DFT results

lonsdaleite (carbon) in #194; PBEsol; C33 1338 GPa; C44 462.5 GPa; ν_VRH 0.076; empirical-model Hv 80.56 GPa; longitudinal sound velocity v_l (polycrystalline) 18.13 km/s; polycrystalline transverse sound velocity 12.29 km/s [observed: C (Fd-3m): Vickers hardness = 96 GPa; C (diamond, Fd-3m): Poisson's ratio = 0.07 (indenter), longitudinal speed of sound = 18000 m/s, transverse speed of sound = 12.3 km/s (derived from measured elastic constants)]
InSc2N3 in I-4m2; PBEsol; C33 166.9 GPa; C44 65.03 GPa; ν_VRH 0.358; longitudinal sound velocity v_l (polycrystalline) 6.607 km/s; polycrystalline transverse sound velocity 3.109 km/s; Debye temperature Θ_D from the average sound velocity 426.4 K